Task: estimate the r²SCAN result for an In dopant on an Al site in HfFePtAl (F-43m, no. 216) (site fraction 1/8).
Answer: substitutional energy 1.01 eV

Q: What does LMBJ give for Pb₄S₃Se (Amm2, no. 38) (remark: doubtful)?
A: The directional harmonic mean hole mass ⟨1/mh*⟩⁻¹ is 0.324 m₀.

Task: estimate the r²SCAN result for ZrV₂Mn₃ (P4/mmm, no. 123).
Answer: Zr-4d N(EF) per eV per Zr atom 0.83, V-3d N(EF) per eV per V atom 0.42 and Mn-3d N(EF) per eV per Mn atom 0.32

Q: What does r²SCAN give for Sc4CoGa (C2/c)?
A: The absolute value of the nuclear quadrupole coupling constant of gallium is 30.6 MHz and the highest Ga NQR frequency is 15.7 MHz.

Task: estimate the r²SCAN result for the (10-10) facet of Zr₈Ru₂N₅ (P-3m1, no. 164).
Answer: specific surface energy 1.71 J/m2

Experiment gives NdScO3 (Pnma) a band gap of 5.52 eV (film, ellipsometry).
Task: estimate the GGA-PBEsol result for perovskite neodymium scandate (remark: 4f levels left out).
Answer: theoretical bandgap 4.38 eV

Q: What does vdW-DF2 give for C15 LaRu₂?
A: The formation enthalpy is -0.22 eV atom⁻¹.

Task: estimate the r²SCAN result for CaZnSiO₄·H₂O (Cc, no. 9) (for T = 600 K).
Answer: κph 2.5 W/(m·K), isotopically pure κph 2.5 W/(m·K), polycrystalline lattice thermal conductivity (100 nm grain size) 2.1 W/(m·K), lattice thermal diffusivity (D_lat) 0.79 mm²/s and constant-volume heat capacity 3.13 MJ/(m³ K)

Task: estimate the HSE06 result for bismuth oxychloride (BiOCl) (P4/nmm, no. 129).
Answer: theoretical monolayer band gap 3.78 eV

Q: What does r²SCAN give for CaMg₂Ag₂Sn₂ (R-3m, no. 166)?
A: The Ca-3d N(EF) per eV per Ca atom is 0.29, the Ag-4d N(EF) per eV per Ag atom is 0.032, the Sn-5s N(EF) per eV per Sn atom is 0.009 and the Sn-5p N(EF) per eV per Sn atom is 0.36.

Task: estimate the r2SCAN+rVV10 result for BaGa2Te4 (Cccm).
Answer: Ba rms displacement from equilibrium along a, ⟨u_a²⟩^(1/2), at 298 K 0.151 Å, b-axis RMS displacement of Ba at 298 K 0.116 Å, Ba c-axis RMS displacement at 298 K 0.120 Å, Ga rms displacement from equilibrium along a, ⟨u_a²⟩^(1/2), at 298 K 0.103 Å, b-axis RMS displacement of Ga at 298 K 0.128 Å and Ga c-axis RMS displacement at 298 K 0.131 Å

Q: What does r2SCAN+rVV10 give for LiMg₇Hg₇TcSe₈S₈ (Pm, no. 6)?
A: The shear modulus is 15 GPa and the tensile modulus is 42 GPa.

Task: estimate the r²SCAN result for CaLaSi (Pnma).
Answer: plasma energy 1.10 eV, root mean square (RMS) electron velocity on the Fermi surface 2.25 ×10⁵ m/s, interconnect figure of merit ρλ 104 ×10⁻¹⁶ Ω m², lowest free-carrier plasma energy 0.70 eV, maximum plasma frequency 1.30 eV and ρλ product along the best axis 81.6 ×10⁻¹⁶ Ω m²

Task: estimate the r2SCAN+rVV10 with HSE06 band edges result for Re(0001) on SrF2(110) (fluorite structure).
Answer: electron barrier height 3.69 eV

Q: What does r²SCAN give for FrIrTeO₆ (Imma, no. 74)?
A: The energy separation to the next valence band of the same spin is 0.02 eV.

Q: What does r²SCAN give for MgZrPd₂Zn₂ (P-3m1, no. 164)?
A: The plasma energy is 5.03 eV, the root mean square (RMS) electron velocity on the Fermi surface is 4.98 ×10⁵ m/s, the interconnect figure of merit ρλ is 10.5 ×10⁻¹⁶ Ω m², the lowest free-carrier plasma energy is 4.37 eV, the maximum plasma frequency is 5.34 eV and the ρλ product along the best axis is 9.76 ×10⁻¹⁶ Ω m².

Task: estimate the r2SCAN with spin–orbit coupling result for n-type carriers in InGeS₃ (P-31m, no. 162).
Answer: peak thermoelectric power factor per relaxation time at 900 K for a thermopower magnitude of 100 μV/K or more 9.5 ×10¹⁰ W/(m K² s)

Task: estimate the HSE06 result for LuScB₂O₆ (R-3, no. 148).
Answer: formation enthalpy -3.20 eV atom⁻¹

Q: What does r2SCAN+rVV10 give for BaMg₂As₂(0001) [P-3m1]/LaInO₃(110) [Pnma]?
A: The W_sep is 1.46 J/m2, the shortest distance across the interface is 1.93 Å and the interfacial dipole energy is -0.581 eV.

Task: estimate the r2SCAN+rVV10 result for BaPbCdBr6 (P-31c).
Answer: volume 36.1 Å³ per atom

Task: estimate the HSE06 result for AgCu₂F₅ (Cmcm, no. 63).
Answer: highest Cu on-site moment magnitude within atom-centered spheres 0.81 μB

Task: estimate the r²SCAN result for Ba2Pd5P4 (Fmmm).
Answer: reflectance (λ = 450 nm) 36 %, reflectance (λ = 550 nm) 43 %, reflectance (λ = 633 nm) 43 % and reflectance (λ = 650 nm) 42 %

Q: What does r²SCAN give for K₃TlLa₂O₆ (C2/m, no. 12)?
A: The electron mass 10° off the a-axis is 0.66 m₀, the electron effective mass along the b axis is 0.72 m₀ and the me* (10° from c*) is 0.82 m₀.

Q: What does r²SCAN give for Li₂AcPuF₈ (I-4, no. 82)?
A: The E_above_hull is 64 meV per atom, the cohesive energy Ec is 5.33 eV atom⁻¹, the D_calc is 6.32 g/cm³ and the ΔEf with SOC is -3.889 eV atom⁻¹.